First-principles data

[HSE06 + SOC] BaCu2Se2 (space group I4/mmm): undoped electrical conductivity over relaxation time at 600 K = 6.8e-05 ×10¹⁸ per Ω m s, undoped electrical conductivity over relaxation time at 900 K = 0.0058 ×10¹⁸ per Ω m s
[r2SCAN] GeAs (germanium arsenide) (space group Pbam), (120) surface (remark: perhaps lowered by a distortion): specific surface energy = 0.55 J/m²
[HSE12s] L10 FePt (space group P4/mmm), +1% uniaxial strain along [100]: mean density of states in a window of roughly ±0.2 eV centred on EF = 0.335 states/eV per atom, spin polarization near EF = -44.74 %, maximum spin magnetic moment on a single atom = 3.620 μB, energy difference ΔE with respect to the unstrained lattice = 0.976 meV atom⁻¹, σ (uniaxial, tension positive) = 1.780 GPa; vs experiment: FePt (P4/mmm): ordered moment = 2.8 μB (for Fe, by neutron diffraction, on a bulk sample)
[r2SCAN] Y5Pd2Ag (space group I4/mcm): partial DOS of Y 4d states at EF per eV and Y atom = 1.12, partial DOS of Pd 4d states at EF per eV and Pd atom = 0.13, partial DOS of Ag 4d states at EF per eV and Ag atom = 0.060
[PET-MAD-S 1.6 (machine-learned potential)] AlB5N6 (space group P3m1): cell volume per atom = 6.6 Å³ per atom
[r2SCAN] LaAu3Si (space group I4mm): EFG Vzz (La) = 0.70 ×10²¹ V/m², electric field gradient asymmetry η at the lanthanum nucleus = 0.00, modulus of the lanthanum nuclear quadrupole coupling e²Qq/h = 3.47 MHz, highest La NQR frequency = 0.744 MHz, electric field gradient asymmetry η at the silicon nucleus = 0.00
[PBEsol] BaGa3Cd (space group I4mm): cell volume per atom = 23.3 Å³ per atom
[r2SCAN+rVV10] LaAuBi (space group C2/m): cell volume per atom = 27.6 Å³ per atom
[r2SCAN] Sc12Ni6Te (space group Im-3): mean Bader charge on scandium atoms = 1.23 e, mean Bader charge on nickel atoms = -2.02 e, mean Bader charge on tellurium atoms = -1.81 e
[r2SCAN] MgIrPtZn (space group F-43m): total DOS at the Fermi energy calculated with SOC = 0.28 per eV per atom, cohesive energy per atom with spin-orbit coupling (SOC) = 4.17 eV per atom
[PBE] Fe2BP3O12 (space group P63/m): m_spin(Fe) = 3.77 μB
[r2SCAN+U] GeVF4 (space group Pmn21): EFG Vzz (Ge) = 9.80 ×10²¹ V/m², electric field gradient asymmetry η at the germanium nucleus = 0.25, modulus of the germanium nuclear quadrupole coupling e²Qq/h = 46.4 MHz, highest Ge NQR frequency = 7.70 MHz, EFG Vzz (V) = -4.02 ×10²¹ V/m², electric field gradient asymmetry η at the vanadium nucleus = 0.54